Formula & Space group & Case & Functional & Mean atomic volume [Å^3/atom] & experimental value \\
\hline
La3IrNi2Pb3 & P-62m & -0.75% biaxial strain in the (0001) plane & GGA-PBEsol & 22.6 & - \\
Al₄FeTi₃ & P4/mmm, #123 & - & MS-B86bl & 15.2 & - \\
RuRbAsO₆ & P312, #149 & - & r²SCAN & 15.3 & - \\
MgTiF₆ (magnesium hexafluorotitanate) & R-3, #148 & - & HSE & 14.2 & - \\
GaPdAgO₄ & Imma, #74 & - & r²SCAN & 11.9 & - \\
Bi₂PdSr & P4/nmm, #129 & spin-restricted & r²SCAN & 28.9 & - \\
PtTiS₂Te₂ & P3m1, #156 & - & r2SCAN+rVV10 & 23.4 & - \\
Ni5Sn & Cmmm & - & GGA-PBEsol & 11.7 & - \\
InLaO & P4/nmm, #129 & - & r²SCAN & 23.9 & - \\
Zr₄AsSe₅ & C2/m, #12 & under biaxial strain of -2.4% in the (001) plane & MACE-MPA-0 (machine-learned potential) & 23.2 & - \\
SiO₂ (silica) & C2/m, #12 & - & r²SCAN & 16.5 & SiO2 (P3121): volume = 12.62 Å³/atom (diffraction) \\
Hf₂ScCe₃P₆ & C2/m, #12 & - & r²SCAN & 21.6 & - \\
Mg₂SSe & Pmn2₁, #31 & - & HSE & 24.3 & - \\
Sn₂H₂Cl₄ & P2₁/c, #14 & - & LDA & 20.7 & - \\
Ta₂BaP₂ & I4/mmm, #139 & - & SOGGA11 & 22.7 & - \\
Al₂HgPo₄ & I-4, #82 & - & r2SCAN+rVV10 & 34.9 & - \\
SrPt2Zn3 & P6/mmm & - & r2SCAN+D3(BJ) & 18.0 & - \\
FeNa₃O₃ & P2₁/c, #14 & - & r²SCAN & 13.4 & volume = 13.73 Å³/atom (diffraction) \\
NbTiSr₂O₆ & P4/mmm, #123 & - & r2SCAN+U & 12.6 & - \\
SnSi₂Ge₃ & I-4m2, #119 & -2% [001] uniaxial strain & PET-OMat-S (machine-learned potential) & 24.2 & - \\
BeCa & Pmma, #51 & - & GGA-PBEsol & 24.5 & - \\
ZnMn₂As₂ & P-3m1, #164 & - & MS2 & 18.6 & volume = 19.13 Å³/atom (diffraction) \\
BiLi₄RbCsSb & Pmm2, #25 & P = 2 GPa & PET-OMat-S (machine-learned potential) & 28.8 & - \\
PtSSe & P3m1, #156 & P = 6 GPa & r2SCAN+D3(BJ) & 17.5 & - \\
IrTiSbO₆ & P4₂nm, #102 & - & r²SCAN & 11.1 & - \\
Hf4SSe5Te2 & Pm & - & rVV10 & 26.8 & - \\
ZnHgCd₂Te₄ & P3m1, #156 & - & LDA & 32.1 & - \\
GdNaGe₂O₆ & C2/c, #15 & - & r²SCAN & 13.9 & - \\
Al₂Be₆O₉ & P31m, #157 & - & HSE & 7.5 & - \\
Sr₄N₂Cl & R-3m, #166 & - & r2SCAN+rVV10 & 25.6 & - \\
rock-salt indium nitride & Fm-3m, #225 & - & GGA-PBEsol & 12.5 & InN (P63mc): volume = 15.39 Å³/atom (diffraction) \\
CuRu₅W₂ & Amm2, #38 & - & HSE & 13.6 & - \\